{"compound": "orthorhombic Au₃Zn₂", "space_group": "Immm", "system": "constrained to the Au₃Cu₂ lattice", "method": "SevenNet-0 (machine-learned potential)", "remark": "doubtful: it relaxed to a cell whose proportions differ from the given one's by over 8%; without LO-TO splitting", "maximum zone-center phonon frequency (no LO-TO splitting) [cm^-1]": 163}
{"compound": "Sr2Bi3", "space_group": "Immm", "method": "r2SCAN+rVV10", "mean atomic volume [Å³ per atom]": 35, "observed": "Sr2Bi3 (Pnna): volume 35.03 Å³/atom (diffraction)"}
{"compound": "orthorhombic In₃As₂Sb", "space_group": "Imm2", "method": "DFT-PBEsol", "remark": "without LO-TO splitting", "maximum zone-center phonon frequency (no LO-TO splitting) [cm^-1]": 214}
{"compound": "hexagonal LiNb₂B₆", "space_group": "P6/mmm", "method": "DFT-r2SCAN", "electric field gradient (EFG) V_zz at lithium nuclei [×10²¹ V/m²]": 0.01, "electric field gradient (EFG) V_zz at niobium nuclei [×10²¹ V/m²]": 5.45, "niobium electric field gradient (EFG) asymmetry parameter": 0.00, "absolute value of eQV_zz/h at the niobium nucleus [MHz]": 42.2, "max. NQR freq. (Nb) [MHz]": 7.03, "electric field gradient (EFG) V_zz at boron nuclei [×10²¹ V/m²]": 0.63}
{"compound": "rhombohedral K₂Mn₃Br₈", "space_group": "R3̄m", "method": "r2SCAN+U+rVV10", "compression modulus [GPa]": 21}
{"compound": "tetragonal TaPd₁₂Sn₃", "space_group": "P4/mmm", "system": "substitutional antimony on the tin site (site 2 of 2), 1 of 6 replaced", "method": "DFT-PBEsol", "density of states within about 0.4 eV of the Fermi energy [states/eV per atom]": 0.351}
{"compound": "cubic Rb₆CdBr₈", "space_group": "Fm3̄m", "method": "r2SCAN+rVV10", "E_form [eV atom⁻¹]": -1.8}
{"compound": "orthorhombic V₆W₅Mn", "space_group": "Immm", "method": "DFT-r2SCAN", "electric field gradient (EFG) V_zz at manganese nuclei [×10²¹ V/m²]": 0.39, "manganese electric field gradient (EFG) asymmetry parameter": 0.96, "absolute value of eQV_zz/h at the manganese nucleus [MHz]": 3.14, "max. NQR freq. (Mn) [MHz]": 0.836}
{"compound": "triclinic La₁₃Zn₂", "space_group": "P1̄", "method": "DFT-r2SCAN", "mean atomic volume [Å³ per atom]": 35}
{"compound": "Cmc21 Zn2PN3(100) on R3m InGaZnO4(11-20)", "method": "r2SCAN+rVV10 with HSE06 band edges", "valence band offset E_v(Zn₂PN₃) − E_v(InGaZnO₄) [eV]": 1.36, "conduction band offset E_c(Zn₂PN₃) − E_c(InGaZnO₄) [eV]": 2.58}
{"compound": "orthorhombic Pd₅Cu₂Ga", "space_group": "Pbam", "method": "DFT-r2SCAN", "electric field gradient (EFG) V_zz at copper nuclei [×10²¹ V/m²]": -0.88, "copper electric field gradient (EFG) asymmetry parameter": 0.84, "absolute value of eQV_zz/h at the copper nucleus [MHz]": 4.66, "max. NQR freq. (Cu) [MHz]": 2.59, "electric field gradient (EFG) V_zz at gallium nuclei [×10²¹ V/m²]": 3.58, "gallium electric field gradient (EFG) asymmetry parameter": 0.47}
{"compound": "LiSr4Si4N8F", "space_group": "P4nc", "system": "at 300 K", "method": "DFT-r2SCAN", "κ_ph [W/m-K]": 5.6, "κ_L (isotopically pure) [W/m-K]": 5.6, "polycrystalline lattice thermal conductivity (100 nm grain size) [W/m-K]": 3.5, "phononic thermal diffusivity [mm²/s]": 2.6, "isochoric heat capacity Cv [MJ/(m³ K)]": 2.18, "heat-capacity-weighted anharmonic phonon linewidth as a percentage of frequency": 2.1}
{"compound": "orthorhombic CuCoPdO₄", "space_group": "Imma", "method": "r2SCAN+U", "per-axis rms displacement of Cu atoms from equilibrium at 0 K [Å]": 0.045, "per-axis rms displacement of Co atoms from equilibrium at 0 K [Å]": 0.033, "per-axis rms displacement of Pd atoms from equilibrium at 0 K [Å]": 0.029, "per-axis rms displacement of O atoms from equilibrium at 0 K [Å]": 0.049}
{"compound": "tetragonal ScAuGaAl₄", "space_group": "P4/mmm", "method": "DFT (LDA)", "mean atomic volume [Å³ per atom]": 17}
{"compound": "monoclinic RaNi₂S₄", "space_group": "P2₁/m", "method": "DFT-HSE06", "computed E_g (direct) [eV]": 2.18, "computed band gap with SOC [eV]": 2.01, "computed spin-orbit-corrected direct band-gap energy [eV]": 2.17}
{"compound": "hexagonal PtZnGa", "space_group": "P6̄2m", "method": "DFT-PBEsol", "frequency of the lowest Γ-point optical mode (negative values denote imaginary frequencies) [cm^-1]": 78.99, "basal-plane resistivity due to electron-phonon scattering at 300 K [micro-ohm cm]": 14.81, "phonon-limited resistivity along the c axis at 300 K [micro-ohm cm]": 31.96, "electron-phonon interaction constant lambda": 0.452, "electronic mean free path at T = 300 K [nm]": 9.321}
{"compound": "orthorhombic Ca₃Fe₂N₄", "space_group": "Imm2", "method": "DFT-r2SCAN", "mean onsite force constant of the calcium atoms [N/m]": 107, "mean onsite force constant of the iron atoms [N/m]": 414, "mean onsite force constant of the nitrogen atoms [N/m]": 218}
{"compound": "CuV2O6", "space_group": "P-1", "method": "DFT-r2SCAN", "elastic constant C45 [GPa]": -2.5, "elastic constant C46 [GPa]": -5.6, "elastic constant C56 [GPa]": -0.6}
{"compound": "rhombohedral Zr₂CuAl₃", "space_group": "R3̄m", "method": "DFT-r2SCAN", "E_form [eV atom⁻¹]": -0.6}
{"compound": "I-42d CuGaS2(101) on F-43m HoAuSn(110)", "method": "r2SCAN+rVV10", "work of separation W_sep [J/m^2]": 1.36, "minimum distance across the interface d_min [Å]": 2.47, "interface dipole barrier [eV]": 0.98}
{"compound": "rhombohedral Ca₄Pt₂Cu", "space_group": "R3̄m", "method": "DFT-r2SCAN", "E_form [eV atom⁻¹]": -0.6}
{"compound": "cubic Nb₃W", "space_group": "Pm3̄n", "system": "[001]–[110] shear strain: +1.12%", "method": "DFT-HSE06", "frequency of the lowest Γ-point optical mode (negative values denote imaginary frequencies) [cm^-1]": 83.82}
{"compound": "monoclinic Zn₃Mo₂O₉", "space_group": "P2₁/m", "system": "(010) surface plane, outermost layer half a layer of Zn, subsurface 2 O, from the bulk band edges", "method": "DFT-HSE06", "surface ionization potential (IP) [eV]": 8.0}
{"compound": "tetragonal CuZn₂AlSe₄", "space_group": "I4̄2m", "system": "selenium vacancy", "method": "r2SCAN with HSE06 band edges", "ε(2+/0) − E_v [eV]": 0.76, "E_c − ε(2+/0) [eV]": 1.48, "acceptor ionization energy (0/-) [eV]": 1.76, "E_c − ε(0/-) [eV]": 0.48, "ε(-/2-) − E_v [eV]": 2.19, "E_c − ε(-/2-) [eV]": 0.05}
{"compound": "tetragonal FeGe₂", "space_group": "P4/mmm", "system": "AFM, alternating (100) planes", "method": "AM05", "density of states within about 0.4 eV of the Fermi energy [states/eV per atom]": 0.581, "largest on-site spin moment [Bohr magnetons]": 0.084, "observed": "FeGe2 (I4/mcm): ordered moment 1.2 μB (for Fe)"}
{"compound": "tetragonal MgPd₄Ag₄", "space_group": "I4/mmm", "method": "DFT-r2SCAN", "computed bandgap [eV]": 0.0}
{"compound": "orthorhombic Mg₂AgF₅", "space_group": "Cmcm", "system": "substitutional oxygen on the fluorine site (site 3 of 3), 1 of 30 replaced", "method": "r2SCAN+rVV10", "remark": "doubtful: it includes the strain energy of another functional's geometry", "substitution energy [eV]": 3.1}
{"compound": "monoclinic Cs₂Ag(CO₃)₂", "space_group": "C2/m", "method": "DFT-r2SCAN", "net spin moment [μB per atom]": 0.0}
{"compound": "tetragonal CaMg₅N₂Bi₂", "space_group": "I4/mmm", "method": "DFT-PBEsol", "remark": "doubtful: the cell and its end members may not have kept one structure", "ΔH_mix relative to Ca₃NBi (Pm3̄m) and Mg₃NBi (Pm3̄m) [meV/atom]": 3.611}
{"compound": "epsilon-Cu₃Sn", "space_group": "Cmcm", "system": "300 K", "method": "DFT-r2SCAN", "100 × F_cubic/F_harmonic at classical thermal displacements": 23, "percentage contribution of four-phonon processes to the scattering of heat-carrying phonons": 13}
{"compound": "glassy Se₇₁As₂₉", "method": "r2SCAN with HSE06's shift", "remark": "a learned potential made the glass; this method failed a lab check: Tauc gap, between like materials", "computed Tauc-plot optical bandgap [eV]": 1.552}
{"compound": "ZrAgGa2", "space_group": "P4/mmm", "method": "PET-OMAD-S (machine-learned potential)", "frequency of the lowest Γ-point optical mode (negative values denote imaginary frequencies) [cm^-1]": 87.08}